DFT results

When an atomically thin sheet of NbOS (2L, θ = 180°, O atop Nb) is calculated with DFT-PBE, the DOS within ~0.2 eV of EF is 1.177 states/eV per atom.
When LiBe2H5 in #20 is calculated with DFT-PBE, the density ρ is 0.71 g/cm3, the decomposition energy (negative if stable) is 24 meV atom⁻¹ and the cohesive energy is 2.69 eV/atom.
We ran PBEsol on HSE06 bands + SOC on ordered Sc0.5In0.5N in #115 and found that its directionally averaged electron mobility at room temperature is 595.3 cm²/Vs, its basal-plane component of the electron mobility tensor at room temperature is 644.6 cm²/Vs, its electron mobility (∥ c, 300 K) is 496.7 cm²/Vs, its average electron mobility μe parallel to the strain plane at room temperature is 644.6 cm²/Vs, its μe at room temperature (⊥ strained plane) is 496.7 cm²/Vs and its directionally averaged hole mobility at room temperature is 43.73 cm²/Vs.
When K2Be2TeS4 in Cccm is calculated with r2SCAN+rVV10, the minimum optical phonon frequency at q = 0 is 34 cm-1 and the highest optical phonon frequency for q → 0 including the nonanalytic term is 598 cm-1.
We ran DFT-r2SCAN on LiIn3W5O20 in #7 and found that its density ρ is 7.53 g/cm3, its decomposition energy (negative if stable) is 5 meV atom⁻¹ and its cohesive energy is 5.85 eV/atom.
We ran r2SCAN+rVV10 on CrSCl in F-43m and found that its density ρ is 3.31 g/cm3 and its cohesive energy is 3.99 eV/atom.
We ran DFT-r2SCAN on CeTaC2 in #62 and found that its density ρ is 10.01 g/cm3, its decomposition energy (negative if stable) is -8 meV atom⁻¹, its cohesive energy is 7.34 eV/atom and its DOS at EF is 0.59 per eV per atom.
When Ba(BH4)Br in R3m is calculated with DFT-r2SCAN, the volume is 15.9 Å^3/atom.
We ran DFT-r2SCAN on SmMg2Cu in #63 (remark: 4f moments left out) and found that its total magnetic moment per atom is 0.00 μB per atom.
We ran r2SCAN+rVV10 on sphalerite-type cadmium selenide and found that its density ρ is 5.59 g/cm3 and its decomposition energy (negative if stable) is -378 meV atom⁻¹. Measurements on CdSe (F-43m) find a density of 5.674 g/cm³ (sphalerite).
When Y2O2(CN2) (yttrium dioxymonocyanamide) in #164 is calculated with DFT-r2SCAN, the total magnetic moment per atom is 0.00 μB per atom.
We ran DFT-PBEsol on KTaO3 in Pm-3m (at 5 GPa) (remark: doubtful) and found that its hole effective mass mh* harmonically averaged over directions is 1.423 m0.
We ran HSE06+D3 on SnSe2 (tin(IV) selenide) in #26 and found that its E_f is -0.35 eV/atom. In the lab, SnSe2 (P-3m1) shows a formation enthalpy of -125 kJ/mol (298 K).
When NaCl-type magnesium selenide is calculated with DFT-PBEsol, the static dielectric constant κ is 17.5.
We ran r2SCAN+rVV10 on Na3Bi4 in I-43d and found that its E_f is -0.14 eV/atom.
We ran DFT-r2SCAN on a neutral Cr-on-Mn antisite in MnCr2O4 in Fd-3m (28-atom cell) (remark: doubtful) and found that its computed maximum gap around the Fermi energy is 0.723 eV. Experimentally, undoped MnCr2O4 (Fd-3m) has a band gap of 2.5 eV (single crystal, 10 K, optical conductivity onset from reflectivity).
When CsCrF4 in C2/c is calculated with r2SCAN+U+rVV10 (remark: the magnetic order is undecided), the maximum local moment m_max is 2.35 Bohr magnetons, the spontaneous magnetization is 0.31 T and the magnetic energy difference ΔE = E_other − EFM (lowest-energy other order) is 0.0 meV per magnetic atom.
We ran vdW-DF3-opt2 on BiCdO3 in #146 and found that its E_f is -1.18 eV/atom.
When Ga (gallium) in #164 is calculated with r2SCAN+rVV10, the E_f is 0.13 eV/atom.
We ran DD-r2SCANH with spin-orbit coupling on CuZn2AlSe4 in #82 and found that its smallest vertical gap relative to the band gap Eg, both from DD-r2SCANH is 0.00 eV.
When YBO3 (yttrium borate) in #20 is calculated with DFT-r2SCAN, the E_f is -3.23 eV/atom.
When an atomically thin sheet of β-gallium(II) sulfide (2-layer) is calculated with MACE-MPA-0+D3(BJ) (machine-learned potential), the cleaving energy is 0.32 J/m2.
We ran DFT-PBE on dhcp elemental silver ((0001)-plane biaxial strain: -4.5%) and found that its DOS within ~0.2 eV of EF is 0.269 states/eV per atom, its mean Fermi speed is 14.04 10⁵ m/s and its average in-plane stress (tensile positive) is -11.64 GPa.
We ran isotropic Eliashberg theory in PBEsol on RhHg2 in #225 and found that its superconducting transition temperature from isotropic Eliashberg theory is 0.0 K.
We ran DFT-r2SCAN on CsFeTiO4 in #46 and found that its maximum local moment m_max is 3.51 Bohr magnetons, its spontaneous magnetization is 0.00 T and its magnetic energy difference ΔE = E_other − EFM (lowest-energy other order) is -310 meV per magnetic atom.
We ran DFT-r2SCAN on Pd2B in Pnnm and found that its volume is 12.7 Å^3/atom. Experiment gives Pd2B (Pnnm) a volume of 12.47 Å³/atom (diffraction).
When a sheet of PbGeSe2Te (two layers, parallel, Se over Te) is calculated with DFT (LDA), the DOS within ~0.2 eV of EF is 0.714 states/eV per atom.
We ran DFT-r2SCAN on ScZrPt2 in #225 and found that its density ρ is 11.98 g/cm3, its decomposition energy (negative if stable) is 123 meV atom⁻¹, its cohesive energy is 6.41 eV/atom and its DOS at EF is 0.83 per eV per atom.
When Cu2H in #164 is calculated with vdW-DF3-opt2, the density ρ is 8.18 g/cm3, the decomposition energy (negative if stable) is 123 meV atom⁻¹ and the DOS at EF is 0.16 per eV per atom.
We ran r2SCAN+rVV10 on Tl2ThSn2Te5 in C2/m and found that its volume is 34.9 Å^3/atom.
When Sr2Fe2OS2F2 in #139 is calculated with DFT-r2SCAN, the density ρ is 4.62 g/cm3, the decomposition energy (negative if stable) is 29 meV atom⁻¹ and the cohesive energy is 4.98 eV/atom.
We ran DFT-PBEsol on GaAlN2 in R3m and found that its hole effective mass mh* harmonically averaged over directions is 0.502 m0, its arithmetic mean of the Voigt and Reuss shear moduli is 112.0 GPa, its polycrystalline Young's modulus (Hill) is 282.0 GPa, its elastic modulus C11 is 382.9 GPa and its elastic modulus C12 is 119.7 GPa.